Measured properties

ThPb3 (Pm-3m, 4 atoms per cell, compiled from Ferro) was studied experimentally, and its cell volume equals 114 Å³.
As measured, EuMg2Sb2 (P-3m1, 5 atoms per cell, diffraction) is found to have a cell volume of 147 Å³.
MoNi4 (D1a, I4/m, 10 atoms per cell) was studied experimentally, and its cell volume equals 116 Å³.
LiInMo2O8 (P21/c, 48 atoms per cell, diffraction) was studied experimentally, and its cell volume equals 707 Å³.
CdAl2S4 (defect chalcopyrite, I-4, 14 atoms per cell, 298 K) was studied experimentally, and its cell volume equals 317 Å³.
Cr3Ru (A15, Pm-3n, Z = 2) was studied experimentally, and its cell volume equals 103 Å³.
CsBePO4 (Pnma, Z = 4, diffraction) was studied experimentally, and its cell volume equals 396 Å³.
As measured, Be2SiO4 (R-3, hexagonal axes, Z = 18, diffraction) is found to have a cell volume of 1110 Å³.